{"formula": "A-La2O3", "case": "(Al_La–H_i) defect complex", "xc": "PBE0", "transition level (+/−) above E_v [eV]": 4.00}
{"formula": "AlN", "case": "point defect B_N", "xc": "r2SCAN with HSE06 band edges", "number of unpaired spins in charge state +4": 0.00, "number of unpaired spins in charge state +3": 1, "number of unpaired spins in charge state +2": 0.00, "number of unpaired spins in charge state +1": 3, "number of unpaired spins in charge state 0": 2, "number of unpaired spins in charge state -1": 1}
{"formula": "Pd6AlSb", "sg": "Amm2", "xc": "PET-OMAD-S (machine-learned potential)", "average volume per atom [Å³ per atom]": 15.0}
{"formula": "Ru3Sn7", "sg": "Im-3m", "case": "temp. 300 K", "xc": "r²SCAN", "third- to second-order force ratio F_3/F_2 in percent at classical thermal displacements": 18, "four-phonon share of heat-carrying phonon scattering in per cent": 3, "coherence contribution to lattice thermal conductivity in percent": 7}
{"formula": "Ce5NiPb3", "sg": "P6_3/mcm", "xc": "r²SCAN", "worst-axis ρ_0λ [×10⁻¹⁶ Ω m²]": 82.4, "spin polarization P of the electric current [%]": 36}
{"formula": "LaIrP", "sg": "I4_1md", "xc": "r²SCAN", "optical dielectric constant (real part, 633 nm)": 7.9, "imaginary part of the dielectric function at 633 nm": 16}
{"formula": "HfIrSn", "sg": "F-43m", "xc": "vdW-DF3-opt1", "wavenumber of the lowest-lying optical phonon at the Brillouin zone centre (negative if imaginary) [cm⁻¹]": 140.2}
{"formula": "DyAsO4", "sg": "I41/amd", "case": "at 600 K", "xc": "r²SCAN", "cutoff frequency for 50% of the phonon heat transport in 100 nm grains [cm⁻¹]": 76, "cutoff frequency for 90% of the phonon heat transport in 100 nm grains [cm⁻¹]": 256}
{"formula": "Ti3S2O4", "sg": "C2/m", "xc": "r2SCAN+rVV10", "calculated bandgap energy [eV]": 1.49}
{"formula": "SrSc2F8", "sg": "C2/m", "case": "point defect Li_Sr, under the most favorable growth conditions for the defect", "xc": "r2SCAN with HSE06 band edges", "remark": "further charges may be stable", "formation energy (charge 0, Fermi level at VBM) [eV]": 1.10, "formation energy (charge -1, Fermi level at VBM) [eV]": 3.78}
{"formula": "CuAl2-type Ta2Ni", "sg": "I4/mcm", "case": "Ga substituting for Ni, 1 in 8", "xc": "PBEsol+DMFT", "largest screened d-shell local moment in the paramagnetic phase [μB]": 0.053, "maximum short-time (τ = 0) d-shell moment [μB]": 1.088}
{"formula": "sinnerite (Cu6As4S9)", "case": "point defect As_i, under the most favorable growth conditions for the defect", "xc": "r2SCAN with HSE06 band edges", "remark": "further charges may be stable", "defect formation energy with E_F halfway between the VBM and CBM [eV]": 1.60}
{"formula": "VTaGe4", "sg": "C2/m", "case": "at 5 GPa", "xc": "PBEsol", "wavenumber of the lowest-lying optical phonon at the Brillouin zone centre (negative if imaginary) [cm⁻¹]": 140.7}
{"formula": "SrRhZnGa", "sg": "R3m", "xc": "r²SCAN", "Fermi-level density of states [per eV per atom]": 0.45}
{"formula": "Co4(C2O4)(PO4)2·2H2O", "sg": "P2_1/c", "xc": "r2SCAN+U+rVV10", "hole effective mass m_h* at 5° from [100] [m_0]": 8.2, "effective mass of holes in the b direction [m_0]": 9.1, "hole effective mass at 5 degrees from the direction perpendicular to the ab plane [m_0]": 27}
{"formula": "Na2Ag2Br5", "sg": "Ima2", "xc": "r2SCAN+rVV10", "plasma frequency ω_p [eV]": 1.85, "RMS Fermi velocity [×10⁵ m/s]": 3.21, "figure of merit ρ_0λ [×10⁻¹⁶ Ω m²]": 48.7, "minimum plasma frequency [eV]": 1.77, "plasma frequency along the direction where it is highest [eV]": 1.91, "resistivity–mean free path product along the best axis [×10⁻¹⁶ Ω m²]": 44.2}
{"formula": "CuZn6Ga", "sg": "P4/mmm", "xc": "r²SCAN", "distance between the nearest copper and zinc atoms [Å]": 2.66, "d_NN(Zn–Zn) [Å]": 2.66, "distance between the nearest zinc and gallium atoms [Å]": 2.70}
{"formula": "PbFeO3", "sg": "Pm-3m", "measured": "PbFeO3 (charge-ordered orthorhombic perovskite superstructure, Cmcm): ordered moment 3.8 μB (for Fe, 2 K, neutron powder diffraction)", "xc": "PBEsol", "DOS within ~0.2 eV of E_F [states/eV per atom]": 0.299, "spin polarisation near the Fermi level [%]": -1.06, "largest local spin magnetic moment μ_spin [μB]": 2.715}
{"formula": "Rh2PtSn", "sg": "P4/mmm", "xc": "r²SCAN", "calculated bandgap energy [eV]": 0.00}
{"formula": "Ge3P7Se3(101)", "sg": "P2_1", "xc": "r2SCAN+rVV10", "E_surf [J/m²]": 0.52}
{"formula": "Fr2RhF5", "sg": "P4/mmm", "case": "-3% biaxial strain in the (001) plane, other dimensions held", "xc": "r2SCAN+D3(BJ)", "largest local spin magnetic moment μ_spin [μB]": 0.000, "elastic strain energy [meV atom⁻¹]": 6.516, "average in-plane stress (tensile positive) [GPa]": -1.628}
{"formula": "monoclinic NaSbS2", "xc": "HSE06 with spin–orbit coupling", "intrinsic thermopower at 900 K with a scattering rate proportional to the density of states [μV/K]": 624}
{"formula": "HfTiInAl", "sg": "P4mm", "xc": "r²SCAN", "average volume per atom [Å³ per atom]": 18.8}
{"formula": "Fr2Am3O6", "sg": "C2/m", "xc": "r²SCAN", "magnetization M [μB/atom]": 1.55}